DFT results

## ZnScGaO4 (R3m, no. 160)
r2SCAN results
isochoric heat capacity (50 K): 16.1 J/(mol K)
isochoric heat capacity (100 K): 49.7 J/(mol K)
isochoric heat capacity (200 K): 104.3 J/(mol K)
isochoric heat capacity (298 K): 133.7 J/(mol K)
isochoric heat capacity (600 K): 162.4 J/(mol K)
isochoric heat capacity (1000 K): 170.1 J/(mol K)

## Sr2Sn3O8 (P63mc, no. 186)
r2SCAN results
isochoric heat capacity (50 K): 44 J/(mol K)
isochoric heat capacity (100 K): 109 J/(mol K)
isochoric heat capacity (200 K): 205 J/(mol K)
isochoric heat capacity (298 K): 256 J/(mol K)
isochoric heat capacity (600 K): 304 J/(mol K)
isochoric heat capacity (1000 K): 317 J/(mol K)

## CaMgAg4Al2 (R-3m, no. 166)
r2SCAN results
energy above hull: 87 meV/atom
cohesive energy: 2.98 eV/atom
states at Fermi level: 0.34 per eV per atom
unenhanced Sommerfeld coefficient: 6.32 mJ/(mol K²)
density: 6.00 g/cm³

## Sr2PdCu3Ge4 (P-4m2)
r2SCAN results
energy above hull: 45 meV/atom
cohesive energy: 3.93 eV/atom
states at Fermi level: 0.44 per eV per atom
unenhanced Sommerfeld coefficient: 10.4 mJ/(mol K²)
density: 6.75 g/cm³

## Zr3Ru2Ir (P4/mmm, no. 123)
PBEsol+DMFT results
electronic heat capacity coefficient γ: 8.784 mJ/(mol K²)

## Nd2Te3 (Pnma)
r2SCAN+rVV10 results
isochoric heat capacity (50 K): 65.5 J/(mol K)
isochoric heat capacity (100 K): 103.5 J/(mol K)
isochoric heat capacity (200 K): 119.0 J/(mol K)
isochoric heat capacity (298 K): 122.0 J/(mol K)
isochoric heat capacity (600 K): 124.0 J/(mol K)
isochoric heat capacity (1000 K): 124.5 J/(mol K)
lab value: Nd2Te3 (phase not stated): heat capacity = 31.726 cal/(mol K) (298 K)

## Gd2MoO3(SeO3)3 (P-1)
r2SCAN results
isochoric heat capacity (50 K): 61 J/(mol K)
isochoric heat capacity (100 K): 155 J/(mol K)
isochoric heat capacity (200 K): 275 J/(mol K)
isochoric heat capacity (298 K): 340 J/(mol K)
isochoric heat capacity (600 K): 412 J/(mol K)
isochoric heat capacity (1000 K): 436 J/(mol K)

## Pb2RuTaO6 (P4/mmm, no. 123), pressure: 10 GPa
PBEsol+DMFT results
electronic heat capacity coefficient γ: 21.80 mJ/(mol K²)

## Nb6CuAsP (P-6)
PBEsol+DMFT results
electronic heat capacity coefficient γ: 21.852 mJ/(mol K²)

## FeSi (iron monosilicide) (P21/c, no. 14), double counting: fixed, bands: pbesol, kelvin: 600
PBEsol+DMFT at 600 K with a fixed double counting, paramagnetic results
paramagnet's gap by DMFT: 0.0 eV
mass enhancement by DMFT: 1.60
electronic heat capacity coefficient γ by DMFT, per formula unit: 10.2 mJ/(mol K²)
paramagnet's largest lasting local moment along one axis by DMFT: 0.40 μB
largest instantaneous local moment along one axis by DMFT: 1.68 μB
lab value: FeSi (cubic B20, P213): band gap = 0.07 eV (single crystal, infrared reflectivity); FeSi (cubic, P213): Sommerfeld coefficient = 5.1 mJ/(mol K²) (linear term below 0.1 K, from defect-induced carriers)

## YSiO (R-3m)
r2SCAN results
isochoric heat capacity (50 K): 8.4 J/(mol K)
isochoric heat capacity (100 K): 27.0 J/(mol K)
isochoric heat capacity (200 K): 51.9 J/(mol K)
isochoric heat capacity (298 K): 62.4 J/(mol K)
isochoric heat capacity (600 K): 71.4 J/(mol K)
isochoric heat capacity (1000 K): 73.5 J/(mol K)

## Sn2TiS3Te3 (P3m1, no. 156)
PBEsol+DMFT results
electronic heat capacity coefficient γ: 6.714 mJ/(mol K²)

## SrPd (Cmcm, no. 63)
r2SCAN, harmonic, at constant volume results
harmonic heat capacity at 298 K by r2SCAN: 49.0 J/(mol K)

## Fe3NiPt6 (P21/m, no. 11)
r2SCAN results
energy above hull: 62 meV/atom
cohesive energy: 5.52 eV/atom
states at Fermi level: 0.56 per eV per atom
unenhanced Sommerfeld coefficient: 13.2 mJ/(mol K²)
density: 16.45 g/cm³
formation energy with spin-orbit coupling: -0.232 eV/atom

## La2Pd4InGa (P-3m1)
r2SCAN results
energy above hull: 29 meV/atom
cohesive energy: 4.53 eV/atom
states at Fermi level: 0.48 per eV per atom
unenhanced Sommerfeld coefficient: 8.96 mJ/(mol K²)
density: 8.63 g/cm³

## Cr4ZnAlC2 (P-6m2)
r2SCAN results
energy above hull: 38 meV/atom
cohesive energy: 4.33 eV/atom
states at Fermi level: 0.49 per eV per atom
unenhanced Sommerfeld coefficient: 9.12 mJ/(mol K²)
density: 5.97 g/cm³

## non-crystalline Si0.7Sr0.3O1.279N0.281
r2SCAN+rVV10 results
remark: a learned potential made the glass
vibrational entropy at 300 K: 2.00 k_B per atom
zero-point energy: 92.2 meV/atom

## Ti5Co(10-10) surface (P63/mmc, no. 194), thickness t = 9.4 Å
PBEsol+DMFT results
electronic heat capacity coefficient γ: 18.714 mJ/(mol K²)

## ZnIn2GeN4 (I-4, no. 82)
r2SCAN+rVV10, quasi-harmonic to first order, at constant pressure, with the electrons' part, if any results
heat capacity at constant pressure at 300 K by r2SCAN: 148.8 J/(mol K)

## Ca2Ni5Zn5 (Pmmm, no. 47)
r2SCAN results
energy above hull: 18 meV/atom
cohesive energy: 3.16 eV/atom
states at Fermi level: 0.45 per eV per atom
unenhanced Sommerfeld coefficient: 12.7 mJ/(mol K²)
density: 6.51 g/cm³

## Sc4RuRh2 (R-3m, no. 166)
r2SCAN results
energy above hull: 83 meV/atom
cohesive energy: 5.50 eV/atom
states at Fermi level: 0.56 per eV per atom
unenhanced Sommerfeld coefficient: 9.31 mJ/(mol K²)
density: 6.22 g/cm³

## CoSnNb2O8 (C2/m, no. 12)
a learned potential, harmonic, on a structure that the potential relaxed and DFT didn't results
ratio of the lowest phonon gap's upper edge to its lower (1 if there is no gap) by a learned potential: 1
zero-point energy by a learned potential: 70.4 meV per atom
vibrational entropy at 298 K by a learned potential: 215 J/(mol K)

## a-Mo74Si26
r2SCAN results
remark: a learned potential made the glass
vibrational entropy at 300 K: 3.49 k_B per atom
zero-point energy: 39.4 meV/atom

## Ca2PdZn2 (Immm, no. 71)
r2SCAN results
energy above hull: 23 meV/atom
cohesive energy: 2.72 eV/atom
states at Fermi level: 0.55 per eV per atom
unenhanced Sommerfeld coefficient: 6.45 mJ/(mol K²)
density: 4.84 g/cm³

## ordered Mg0.25Cd0.5Zn0.25Te (I-4, no. 82)
r2SCAN+rVV10, quasi-harmonic to first order, at constant pressure, with the electrons' part, if any results
heat capacity at constant pressure at 300 K by r2SCAN: 48.2 J/(mol K)

## Sr6Mg3Cd12As14 (P-3, no. 147), element: Mg
a learned potential, harmonic, on a structure that the potential relaxed and DFT didn't results
ratio of the lowest phonon gap's upper edge to its lower (1 if there is no gap) by a learned potential: 1.22
zero-point energy by a learned potential: 24.1 meV per atom
vibrational entropy at 298 K by a learned potential: 1393 J/(mol K)
mean frequency of Mg's vibrations by a learned potential: 190 cm⁻¹
root-mean-square displacement of Mg along one axis at 298 K by a learned potential: 0.142 Å

## SrCo2Sb2 (I4/mmm, no. 139)
PBEsol+DMFT results
electronic heat capacity coefficient γ: 30.470 mJ/(mol K²)

## SrCaSn (P63/mmc, no. 194)
r2SCAN results
energy above hull: 66 meV/atom
cohesive energy: 3.12 eV/atom
states at Fermi level: 0.08 per eV per atom
unenhanced Sommerfeld coefficient: 0.60 mJ/(mol K²)
density: 4.09 g/cm³
formation energy with spin-orbit coupling: -0.743 eV/atom

## La3Si6N11 (P4bm, no. 100)
r2SCAN results
isochoric heat capacity (50 K): 38 J/(mol K)
isochoric heat capacity (100 K): 106 J/(mol K)
isochoric heat capacity (200 K): 228 J/(mol K)
isochoric heat capacity (298 K): 312 J/(mol K)
isochoric heat capacity (600 K): 430 J/(mol K)
isochoric heat capacity (1000 K): 472 J/(mol K)

## Y2HfS5 (Pnma)
r2SCAN results
isochoric heat capacity (50 K): 40.0 J/(mol K)
isochoric heat capacity (100 K): 104.8 J/(mol K)
isochoric heat capacity (200 K): 164.0 J/(mol K)
isochoric heat capacity (298 K): 181.6 J/(mol K)
isochoric heat capacity (600 K): 195.2 J/(mol K)
isochoric heat capacity (1000 K): 197.6 J/(mol K)

## K2SnO3 (potassium stannate) (Pnma, no. 62)
r2SCAN results
isochoric heat capacity (50 K): 34.8 J/(mol K)
isochoric heat capacity (100 K): 73.2 J/(mol K)
isochoric heat capacity (200 K): 109.2 J/(mol K)
isochoric heat capacity (298 K): 126.0 J/(mol K)
isochoric heat capacity (600 K): 142.8 J/(mol K)
isochoric heat capacity (1000 K): 147.0 J/(mol K)

## Ba3AuAs (C2/m, no. 12)
r2SCAN+rVV10 results
energy above hull: 79 meV/atom
cohesive energy: 3.63 eV/atom
states at Fermi level: 0.60 per eV per atom
unenhanced Sommerfeld coefficient: 7.00 mJ/(mol K²)
density: 6.12 g/cm³
formation energy with spin-orbit coupling: -0.917 eV/atom